1. orthorhombic Pd3Ga (space group Pnma): PBE bulk modulus B 151 GPa
2. hexagonal LaMn3Ni2 (space group P6/mmm): r2SCAN (remark: the magnetic order is undecided) largest atomic magnetic moment 3.84 μB, volume magnetization μ_0M 0.00 T, unsigned degree of spin polarisation at E_F 0.0 %, E(lowest non-FM order) − E(FM) -41 meV per magnetic atom
3. LaYAl2O6 (space group P4/mmm): HSE06@PBE calculated direct band gap 5.319 eV
4. alpha-Ti (space group P63/mmc): PET-OMat-S (machine-learned potential) atomic volume 17.3 A^3/atom [lab value: volume 17.66 Å³/atom (diffraction)]
5. rhombohedral magnesium hexafluorotitanate (MgTiF6) (space group R-3), spin-paired calculation: r2SCAN formation enthalpy -3.77 eV per atom
6. tetragonal NaCaAs (space group P4/nmm): PET-OMAD-S+D3(BJ) (machine-learned potential) atomic volume 27.4 A^3/atom
7. hexagonal BeZrSi (space group P6_3/mmc): TPSS (remark: doubtful: it includes the strain energy of another functional's geometry) formation enthalpy -0.79 eV per atom
8. CsRbPtP2 (space group Cmcm): HSE06 calculated electronic band gap 1.41 eV
9. tetragonal Be8P2Se5 (space group P4_2/nmc): r2SCAN+rVV10 magnetization M 0.00 μB/atom
10. HfTi2N3Cl3 (space group Pmmn): r2SCAN+rVV10 magnetization M 0.00 μB/atom
11. Ca3MnO4 (space group Cmc21): r2SCAN+rVV10 E(lowest non-FM order) − E(FM) -101 meV per magnetic atom
12. orthorhombic Mg3In (space group Cmmm): r2SCAN density 3.44 g cm⁻³, cohesive energy E_c 1.96 eV per atom, DOS at E_F 0.363 per eV per atom
13. triclinic AgLuAu2Cl6 (space group P-1): HSE06 calculated electronic band gap 3.40 eV
14. trigonal Ga2BP3 (space group P3m1): PBEsol bulk modulus B 100 GPa
15. cubic PtCdPb (space group F-43m): r2SCAN formation enthalpy -0.30 eV per atom
16. c-boron nitride: PBE m_h* (harmonic average over directions) 0.525 m_e
17. monoclinic Ge5SiAsP5 (space group Cm), two-dimensional crystal, layer number N = 1: PBE+D3(BJ) cleaving energy 0.48 J/m^2
18. Cd3I5Br (space group Pmmn): r2SCAN+rVV10 formation enthalpy -0.69 eV per atom
19. HfPd2 (space group I4/mmm): PET-OMAD-S (machine-learned potential) C44 61.86 GPa, ν_VRH 0.364
20. NaCu4S4 (space group P-3m1): r2SCAN magnetization M 0.00 μB/atom
21. HfSiO4 (space group I41/amd), at 12 GPa: PBE (remark: doubtful) m_h* (harmonic average over directions) 2.285 m_e
22. CuAlGeSe4 (space group I-4): r2SCAN+rVV10 formation enthalpy -0.56 eV per atom
23. cubic Ba2CdZn (space group Fm-3m): PBEsol with the coupling to phonons γ 9.79 mJ/(mol K²)
24. fcc palladium, at p = 4 GPa: rSCAN electronic DOS in a window of about ±0.2 eV centered on the Fermi energy 1.973 states/eV per atom, Fermi-surface average of v_F 3.059 10⁵ m/s
25. orthorhombic Ni4Nb2O9 (space group Pbcn): r2SCAN+U atomic volume 10.6 A^3/atom [lab value: volume 10.57 Å³/atom (diffraction)]
26. triclinic Fe3TiO5 (space group P1): r2SCAN+U density 5.12 g cm⁻³, ΔE vs. competing phases 108 meV/atom
27. hexagonal GaGeN2 (space group P6_3/mmc): PET-OMat-S (machine-learned potential) atomic volume 12.3 A^3/atom
28. Pb3(PO4)2 (space group Cm): r2SCAN+rVV10 density 7.75 g cm⁻³, cohesive energy E_c 5.12 eV per atom [lab value: Pb3(PO4)2 (low-temperature monoclinic, C2/c): density 7.43 g/cm³ (single crystal, X-ray density)]
29. rock-salt calcium sulfide (space group Fm-3m): PBEsol atomic volume 22.5 A^3/atom [lab value: volume 23.03 Å³/atom (diffraction)]
30. hexagonal FeSe (space group P63/mmc): PBE+D2 electronic DOS in a window of about ±0.4 eV centered on the Fermi energy 1.128 states/eV per atom, spin polarization near the Fermi level -46.61 %, largest single-site spin moment (m_max) 2.388 μB
31. emplectite BiCuS2: HSE06 calculated smallest direct band-gap energy E_g,dir 1.47 eV, calculated fundamental gap including spin–orbit effects 1.07 eV [lab value: band gap 1.65 eV]
32. tetragonal InAlP2 (space group P-4m2), +0.8% equibiaxial strain in (100): PBE m_h* (harmonic average over directions) 0.253 m_e